Calculated properties

Mg2TiPd8 [C2/m] by r2SCAN -> Ti 3d orbital occupancy per atom 2.6, titanium 3d band centre (filled states only, Fermi level at zero) -2.61 eV, Pd 4d orbital occupancy per atom 9.4, palladium 4d band centre (filled states only, Fermi level at zero) -2.91 eV
Sc$_{2}$Ga$_{3}$N$_{5}$ [Pm, No. 6] by r2SCAN -> net spin moment 0.00 μ_B/atom
Ga$_{4}$Se$_{3}$S [P6$_{3}$mc, No. 186] by r2SCAN and r2SCAN+rVV10 -> electronic dielectric constant 6.59, phonon contribution to the static permittivity 2.14, refr. index 2.57, double refraction 0.338, R (below E$_{g}$) 0.193, high-frequency polarizability α$_{∞}$ 29.6 Å³ per formula unit [experimental value: Ga4Se3S (alloy, P-6m2): refractive index 2.78 (in the basal plane, 300 K, near-normal reflectance)]
LuVO$_{4}$ [C2/c, No. 15] by r2SCAN+D3(BJ)-ATM -> theoretical max. energy gap near E$_{F}$ 2.944 eV, theoretical HOMO-LUMO gap 2.944 eV [experimental value: LuVO4 (I41/amd): band gap 3.8 eV (single crystal)]
Ag$_{2}$In$_{2}$STe$_{3}$ [C2, No. 5], external pressure of 1.5 GPa by HSE06 -> a-axis lattice constant 13.69 Å, b lattice parameter 6.352 Å, unit cell dimension c 6.264 Å, ρ$_{calc}$ 5.841 g/cc, mean nearest-neighbour distance 2.610 Å, shortest Ag nearest-neighbour distance 2.533 Å
benitoite-type BaSnSi3O9, hole carriers by r2SCAN + spin-orbit coupling -> 600 K Seebeck coefficient when doped to 1e+18 carriers per cubic centimeter 761 μV/K, 600 K Seebeck coefficient when doped to 1e+19 carriers per cubic centimeter 562 μV/K, 600 K Seebeck coefficient when doped to 1e+20 carriers per cubic centimeter 364 μV/K, 600 K Seebeck coefficient when doped to 1e+21 carriers per cubic centimeter 167 μV/K
YPd$_{4}$Si [Cmmm, No. 65] by r2SCAN -> CIELAB lightness L* 81, CIELAB a* (+ red, − green) 2, b* coordinate in CIELAB colour space 8, C*$_{ab}$ 8
BaP$_{3}$ [P2$_{1}$/c, No. 14], hole-type charge carriers by r2SCAN + spin-orbit coupling -> 900 K Seebeck coefficient when doped to 1e+18 carriers per cubic centimeter 758 μV/K, 900 K Seebeck coefficient when doped to 1e+19 carriers per cubic centimeter 562 μV/K, 900 K Seebeck coefficient when doped to 1e+20 carriers per cubic centimeter 364 μV/K, 900 K Seebeck coefficient when doped to 1e+21 carriers per cubic centimeter 165 μV/K